r2SCAN run on tetragonal Pt5InSi (space group P4/mmm, tetragonal) finished: bulk modulus = 221 GPa
LDA run on HgF2 (space group Pnma) finished: bulk modulus = 123 GPa; vs experiment: HgF2 (Fm-3m): bulk modulus = 94.4 GPa (powder, high-pressure X-ray diffraction)
PET-OMat-S (machine-learned potential) run on rhombohedral ordered In0.6Al0.4P (space group R3m, rhombohedral) finished: bulk modulus = 67 GPa
r2SCAN run on tetragonal GdVO4 (space group P4/nbm, tetragonal) finished: bulk modulus = 148 GPa; vs experiment: GdVO4 (I41/amd): bulk modulus = 114.6 GPa (powder, ultrasonic measurements)
r2SCAN run on rhombohedral Nb2Ru3Ge2 (space group R3m, rhombohedral) finished: bulk modulus = 224 GPa
MACE-MPA-0 (machine-learned potential) run on hexagonal CoCuSn3 (space group P6_3mc, hexagonal) finished: bulk modulus = 79 GPa
r²SCAN+U run on triclinic Sr3Ca2V3O13 (space group P-1, triclinic) finished: bulk modulus = 76 GPa
r²SCAN+U run on monoclinic NiMoO4 (space group P2_1/c, monoclinic) finished: bulk modulus = 90 GPa